[an estimate of Ce³⁺'s light (r2SCAN+U ΔSCF and a learned potential's force constants)] NaLiGd2Si4N8 (space group Pca2_1): estimated ΔE_Stokes(Ce³⁺) = 0.57 eV, estimated FWHM of each of the two Ce³⁺ emission bands at 300 K = 302 meV
[an estimate of Ce³⁺'s light (PBEsol ΔSCF and a learned potential's force constants)] CaY2ScAl3HfO12 (space group Ibca): estimated ΔE_Stokes(Ce³⁺) = 0.21 eV, estimated FWHM of each of the two Ce³⁺ emission bands at 300 K = 196 meV